Computed values

When SrCaMg (P-1) is calculated with vdW-DF-cx, the computed VBM–CBM gap is 0.0 eV. When CrHf3N5 (C2/m) is calculated with DFT-r2SCAN, the computed VBM–CBM gap is 0.5 eV. We ran HISS+SOC on tetragonal SrRu2SiP (I4mm) and found that its computed VBM–CBM gap is 0.0 eV. We ran DFT-HSE06 on CsH3Cd2S2O10 (C2/m) (on the lattice of CsH3Cu2S2O10) and found that its computed VBM–CBM gap is 5.1 eV. We ran DFT-HSE06 on SrCaO2 (I41/amd) and found that its computed VBM–CBM gap is 5.0 eV. When orthorhombic MnNiO2 (Cmmm) (pressurized to 8 GPa) is calculated with DFT-HSE06 (remark: doubtful), the computed VBM–CBM gap is 1.2 eV. When galena (PbS) is calculated with r2SCAN+rVV10, the computed VBM–CBM gap is 0.6 eV. Experiment gives it a band gap of 0.41 eV (powder, diffuse reflectance). When orthorhombic SrLaPd6Au4 (Immm) is calculated with DFT (LDA), the computed VBM–CBM gap is 0.0 eV. When Sc3O4Br (Cmcm) is calculated with evGW0, the computed VBM–CBM gap is 7.0 eV. When trigonal TlGa3Al2As6 (P3m1) (using the TlGa3Al2P6 cell parameters) is calculated with HLE17, the computed VBM–CBM gap is 0.4 eV. When rhombohedral Na3MoO3F3 (R3) (-4.5% equibiaxial strain in (0001)) is calculated with r2SCAN0, the computed VBM–CBM gap is 6.7 eV. When monoclinic SrCuInSe3 (P21/m) is calculated with r2SCAN+rVV10, the computed VBM–CBM gap is 0.6 eV. When cubic GdZn2 (Fd-3m) is calculated with DFT-r2SCAN, the computed VBM–CBM gap is 0.0 eV. When monoclinic CoRhIr2 (C2/m) is calculated with DFT-HSE06, the computed VBM–CBM gap is 0.0 eV. We ran DFT-HSE06 on orthorhombic C14H6CuN7 (C2221) and found that its computed VBM–CBM gap is 3.3 eV. We ran r2SCAN+rVV10 on BaSrBi (P4/nmm) and found that its computed VBM–CBM gap is 0.0 eV.